| crystal | symmetry | case | lab value | functional | remark | result |
|---|---|---|---|---|---|---|
| sodium chromium neptunium oxide (Na2CrNpO6) | #14 | - | - | r2SCAN+U | - | magnitude of the spin contribution to the chromium magnetic moment in the presence of SOC 2.32 μ_B; magnitude of the spin contribution to the neptunium magnetic moment in the presence of SOC 0.27 μ_B; total spin moment (SOC included) 2.97 μB per formula unit |
| C10H9FN2O4 | P-1 | - | - | r2SCAN+rVV10 | - | hole effective mass mh* at 17° from [100] 3.5 m_0; mh* at 17° from [01−1] 8.6 m_0; mh* at 16° from [1−1−1] 11 m_0 |
| lanthanum scandium vanadium sulfide (La2ScVS6) | #14 | - | - | DFT-r2SCAN | - | total magnetic moment per atom 0.20 μ_B/atom |
| indium antimonide (InSb) | - | r2SCAN+rVV10 optimized structure | band gap 0.17 eV (zinc blende, 300 K, FTIR transmittance) | DFT-HSE06 | - | calculated band gap 0.37 eV |
| potassium lanthanum niobium chloride (K2LaNb6Cl18) | #148 | - | - | DFT-HSE06 | - | magnitude of the largest Nb magnetic moment within atomic spheres 0.11 μ_B |
| RbCo2Se3 | Cmcm | at 300 K | - | DFT-r2SCAN | - | 50% thermal conductivity accumulation frequency 47 cm-1; 90% thermal conductivity accumulation frequency 174 cm-1 |
| CaGa2GeN4 | #121 | - | - | DFT-r2SCAN | - | ΔEf -0.61 eV/atom |
| VCrMnSi | F-43m | (110) surface, 4.0 Å film | - | DFT-PBEsol | doubtful | specific surface energy 2.74 J m⁻² |
| lanthanum gold germanide (La4Au5Ge2) | #10 | - | - | DFT-r2SCAN | - | shortest Ge–Ge distance 2.45 angstrom; shortest Au–Ge distance 2.65 angstrom; shortest Au–Au distance 2.79 angstrom; shortest La–Au distance 3.11 angstrom; shortest La–Ge distance 3.18 angstrom |
| chalcopyrite CuGaTe2 | - | - | - | r2SCAN+rVV10 | - | average net Bader charge per Cu atom 0.20 e; average net Bader charge per Ga atom 0.68 e; average net Bader charge per Te atom -0.44 e |
| ordered crystalline GaInO4Zn | - | neutral O vacancy (VO) (on the site with bonds of Ga 1.87, Zn 1.98, Zn 1.98, Ga 2.15 Å), q=0 | - | RPA+ on r2SCAN's orbitals | this method missed its lab check | formation energy relative to ½ O2(g) 4.51 eV |
| BaAlGe | P-6m2 | - | - | DFT-r2SCAN | - | rms displacement of Ba along c at 298 K 0.103 angstrom; square root of the mean-square displacement (MSD) of Ba along an axis normal to c at 298 K 0.101 angstrom; rms displacement of Al along c at 298 K 0.265 angstrom; square root of the mean-square displacement (MSD) of Al along an axis normal to c at 298 K 0.087 angstrom; rms displacement of Ge along c at 298 K 0.172 angstrom; square root of the mean-square displacement (MSD) of Ge along an axis normal to c at 298 K 0.084 angstrom |
| open-framework Si (Si24) | #63 | - | - | DFT (LDA) | - | lowest zone-centre optic mode frequency (negative when imaginary) 54.23 cm-1 |
| FeNi (001) (P4/mmm) on Nb2Se (001) (C2/m) | - | - | - | r2SCAN+rVV10 | - | ideal work of separation 2.25 J m⁻²; shortest distance across the interface 2.38 angstrom; contact potential difference Φ(FeNi) − Φ(Nb2Se) 0.88 eV |
| intermetallic Ta4W3 | #139 | - | - | DFT-r2SCAN | - | mean Ta Bader volume 16.1 Å^3; mean W Bader volume 18.2 Å^3 |
| amorphous Si83Zn17 oxide | - | - | - | r2SCAN+rVV10 | a learned potential made the glass; the cells have voids | density d 2.53 g/cm^3 |
| Cd3ZnS4 | P-43m | - | - | r2SCAN+rVV10 | - | incompressibility 67 GPa |
| GeHfO4 | #141 | cell parameters taken from HfSiO4 | - | HSE06+BSE | - | exciton binding energy (lowest direct state) 0.606 eV; n(589 nm) with excitonic effects 1.992 |
| amorphous La0.7B0.3O1.5 on GaAs | - | - | - | r2SCAN with hybrid band edges | a learned potential made the glass; this method failed its lab check | conduction band offset (CBO, La0.7B0.3O1.5 relative to GaAs) 2.252 eV; valence band offset (VBO, barrier for holes) 2.517 eV |
| FO3SeTm | #14 | - | - | DFT-r2SCAN | - | electric field gradient (EFG) Vzz at selenium nuclei -36.4 ×10²¹ V/m²; EFG asymmetry (Se) 0.19; electric field gradient (EFG) Vzz at fluorine nuclei 3.70 ×10²¹ V/m²; EFG asymmetry (F) 0.58 |
| F2O6RhS2 | #2 | - | - | DFT-HSE06 | - | magnitude of the largest Rh magnetic moment within atomic spheres 0.71 μ_B |
| Cr4CuFeS4Se4 | #216 | - | - | DFT-r2SCAN | - | elastic stiffness constant C11 127 GPa; elastic stiffness constant C12 60.6 GPa; elastic stiffness constant C44 43.8 GPa |
| KLiPuCl6 | P-31c | - | - | r2SCAN+rVV10 | - | distance to the convex hull 14 meV/atom; cohesive energy of the solid 3.76 eV/atom; ρ_calc 3.25 g/cm^3; energy of formation including the spin-orbit interaction -2.199 eV/atom |
| indium gallium nitride (InGa3N4) | #8 | (11-1) facet | - | DFT-r2SCAN | - | specific surface energy 1.63 J m⁻² |
| K2ZnBr3Cl | P21/m | - | - | r2SCAN+rVV10 shifted to the HSE06 gap | - | photon energy at which the direct absorption coefficient reaches 1 μm⁻¹ 5.15 eV; calculated absorption threshold measured from the band-gap energy 0.09 eV; photon energy at which the direct absorption coefficient reaches 10 μm⁻¹ 5.90 eV; absorption coefficient at 589 nm from direct transitions 0.00 per μm; ideal solar conversion efficiency of a 0.5 micron thick PV cell without phonon-assisted absorption 0.0 % |
| rhombohedral Br6Cs4Pb | - | - | - | vdW-DF3-opt2 | - | ΔEf -1.63 eV/atom |
| zirconium palladium arsenide (Zr2PdAs2) | #194 | - | - | DFT-r2SCAN | metallic, and in good metals electrons carry most of the heat | Pugh ratio (K/G) 2.65; P-wave velocity VP 5.22 km s⁻¹; shear wave velocity 2.62 km s⁻¹; mean sound velocity vm 2.93 km s⁻¹; θD 328 K; minimum lattice thermal conductivity 0.82 W m⁻¹ K⁻¹ |
| Mg0.75Mn0.25Te | P63mc | random alloy | - | r2SCAN+rVV10 | - | ΔEf -0.90 eV/atom |
| manganese palladium oxide (MnPdO4) | #14 | - | - | DFT-PBEsol | doubtful: it relaxed to a cell whose proportions differ from the given one's by over 8% | largest on-site spin moment 2.257 μ_B |
| CrVS4 | C2 | - | - | r2SCAN+rVV10 | - | layer exfoliation energy 20.7 meV/Å^2; layer exfoliation energy (ΔE_exf) 65 meV/atom; exfoliation energy relative to a lower-energy bulk stacking 22.7 meV/Å^2; ionisation energy of the monolayer 6.25 eV |
| P63/mcm Y5Si3(0001) on R-3m KLaS2(0001) | - | - | - | r2SCAN+rVV10 | this method failed a lab check: work of separation | ideal work of separation 1.10 J m⁻² |
| intermetallic FePd9Ga2 | #123 | - | - | DFT-r2SCAN | - | average volume per atom 14.6 Å3/atom |